Calculated properties

Mg2Zr3Rh3 (P63/mcm) | DFT (r2SCAN) | (ρλ)_max (worst transport axis): 19.4 ×10⁻¹⁶ Ω m²
Tl3PuCl6 (P21/c) | r2SCAN+rVV10 | theoretical smallest direct gap: 1.14 eV | theoretical band gap including spin-orbit coupling: 0.90 eV
monoclinic Zr6C3N2 (C2/m) | SG4 (remark: doubtful: it includes the strain energy of another functional's geometry) | ΔEf: -1.30 eV atom⁻¹
MgGa3 (I4/mmm), Li substituting for Ga (site 1 of 2), 6.67% Li | optB88-vdW | electronic density of states near the Fermi level (within about 0.4 eV): 0.352 states/eV per atom
cubic AuBaP (P213) | r2SCAN+rVV10 | energy above the convex hull: 59 meV per atom | cohesive energy (E_coh): 4.18 eV atom⁻¹ | mass density: 7.94 g/cm^3 | formation energy per atom including spin-orbit coupling: -0.989 eV atom⁻¹
rhombohedral SbInSeTe2 (R3m) | DFT (LDA) | theoretical energy band gap: 0.00 eV
tetragonal InRh2Mn (P4/mmm), (001) in-plane biaxial strain of +2%, no out-of-plane cell relaxation | LAK | electronic density of states near the Fermi level (within about 0.2 eV): 0.258 states/eV per atom | average band velocity magnitude at EF: 6.821 10⁵ m/s | spin polarization around the Fermi energy: 3.45 % | highest spin magnetic moment among all atomic sites: 4.041 μB
CdI2-type HfSe2 | r2SCAN+D4 | exfoliation energy: 13.8 meV/Å²
tetragonal AlGaSb2 (P-4m2), holes | r2SCAN with spin–orbit coupling (remark: The undoped crystal's own electrons and holes change the coefficient by 10 μV/K or more up to 10¹⁸ per cm³ at 600 K and up to 10¹⁹ at 900 K, and the second set's often at heavier doping and lower temperature too. Those values hang on the gap, and on giving electrons and holes the same relaxation time. r2SCAN usually makes a gap too narrow. HSE06 gives these bands a gap of 0.86 eV) | thermopower S with 1e+18 carriers/cm³ at 900 K: 66 uV/K | thermopower S with 1e+19 carriers/cm³ at 900 K: 359 uV/K | thermopower S with 1e+20 carriers/cm³ at 900 K: 198 uV/K | thermopower S with 1e+21 carriers/cm³ at 900 K: 82 uV/K
orthorhombic Mo2BC (Cmcm) | DFT (r2SCAN) | maximum phonon energy: 97 meV
TiAl3C3 (P63/mmc) | DFT (r2SCAN) | ΔEf: -0.37 eV atom⁻¹
trigonal MnNiCa2O6 (P312) | r2SCAN+U | nearest-neighbour Ni–O distance: 1.88 angstrom | nearest-neighbour Mn–O distance: 1.89 angstrom | nearest-neighbour Ca–O distance: 2.35 angstrom
1T-NbTe2 | rVV10 | average volume per atom: 28.1 Å³/atom; vs experimental value: NbTe2 (C2/m): volume 26.20 Å³/atom (diffraction)
MnCuAl2 (P4/mmm) | DFT (r2SCAN) | C11: 206 GPa | C12: 57.6 GPa | C13: 99.7 GPa | C33: 133 GPa | C44: 105 GPa | C66: 84.3 GPa
full-Heusler TiFe2Si | derived from r2SCAN and from the RPA on formation and cohesion (on r2SCAN's orbitals) | shift in formation energy E_f on going from DFT to RPA: -0.06 eV atom⁻¹
tetragonal Cr5V3 (P4/mmm) | PET-OMat-S (machine-learned potential) | ΔEf: -0.08 eV atom⁻¹